DFT results

Crystal & Space group & experiment & Functional & Result \\
\hline
orthorhombic PbSnS₂ & #26 & PbSnS2 (teallite, Pnma): density 6.36 g/cm³ & r2SCAN meta-GGA & calculated density 6.21 g/cm3; energy relative to competing phases -1 meV per atom; crystal binding energy relative to isolated atoms 3.57 eV per atom \\
orthorhombic LaYIr₂ & #59 & - & GGA-PBE & calculated density 11.00 g/cm3; crystal binding energy relative to isolated atoms 6.46 eV per atom; D(E_F) 0.21 per eV per atom \\
rhombohedral PtSe & #148 & - & r2SCAN meta-GGA & calculated density 11.62 g/cm3; crystal binding energy relative to isolated atoms 4.23 eV per atom; D(E_F) 0.574 per eV per atom \\
PaOTe & P4/nmm & - & r2SCAN meta-GGA & calculated density 8.87 g/cm3; energy relative to competing phases -62 meV per atom; crystal binding energy relative to isolated atoms 6.33 eV per atom; D(E_F) 0.12 per eV per atom \\
hexagonal TiTa₂B₆ & #191 & - & r2SCAN meta-GGA & calculated density 9.82 g/cm3; D(E_F) 0.24 per eV per atom \\
MgNiZn2 & Fm-3m & - & r2SCAN meta-GGA & calculated density 6.52 g/cm3; crystal binding energy relative to isolated atoms 2.46 eV per atom; D(E_F) 0.34 per eV per atom \\
cubic MoSBr & #216 & - & r2SCAN+D4 & calculated density 5.57 g/cm3; energy relative to competing phases -40 meV per atom \\
orthorhombic RhCuGa₂ & #67 & - & r2SCAN meta-GGA & calculated density 9.46 g/cm3; energy relative to competing phases -17 meV per atom; crystal binding energy relative to isolated atoms 4.23 eV per atom; D(E_F) 0.11 per eV per atom \\
monoclinic BaPt₄Se₆ & #12 & - & r2SCAN meta-GGA & calculated density 8.28 g/cm3; energy relative to competing phases 14 meV per atom; crystal binding energy relative to isolated atoms 4.39 eV per atom \\
hexagonal Zr₆ReSb₂ & #189 & - & r2SCAN meta-GGA & calculated density 8.20 g/cm3; energy relative to competing phases 17 meV per atom; crystal binding energy relative to isolated atoms 5.76 eV per atom; D(E_F) 0.81 per eV per atom \\
cubic CaCl₂ & #225 & CaCl2 (hydrophilite, Pnnm): density 2.15 g/cm³ & GGA-PBEsol & calculated density 2.529 g/cm3; mean nearest-neighbour (NN) spacing 2.871 angstrom; unit cell dimension a 6.631 angstrom; Cl-site bond length averaged over the 4 nearest neighbours 2.871 angstrom \\
orthorhombic V₂RhIr & #38 & - & r2SCAN meta-GGA & calculated density 12.20 g/cm3; energy relative to competing phases -2 meV per atom; crystal binding energy relative to isolated atoms 6.01 eV per atom; D(E_F) 0.39 per eV per atom \\
tetragonal Sr₃FeO₅ & #123 & - & r2SCAN meta-GGA & calculated density 5.24 g/cm3; energy relative to competing phases 10 meV per atom; crystal binding energy relative to isolated atoms 5.31 eV per atom; D(E_F) 0.09 per eV per atom \\
zinc-blende CdS & - & density 4.82 g/cm³ (cubic), a = 5.832 Å (X-ray diffraction) & GGA-PBEsol & calculated density 4.835 g/cm3; mean nearest-neighbour (NN) spacing 2.526 angstrom; unit cell dimension a 5.833 angstrom; Cd-site bond length averaged over the 4 nearest neighbours 2.526 angstrom \\
orthorhombic Cs₂SnP₂ & #72 & - & GGA-PBE & calculated density 3.84 g/cm3; energy relative to competing phases 33 meV per atom; crystal binding energy relative to isolated atoms 2.71 eV per atom \\
SrGeC3 & P6/mmm & - & r2SCAN meta-GGA & calculated density 4.28 g/cm3; crystal binding energy relative to isolated atoms 5.94 eV per atom; D(E_F) 0.26 per eV per atom \\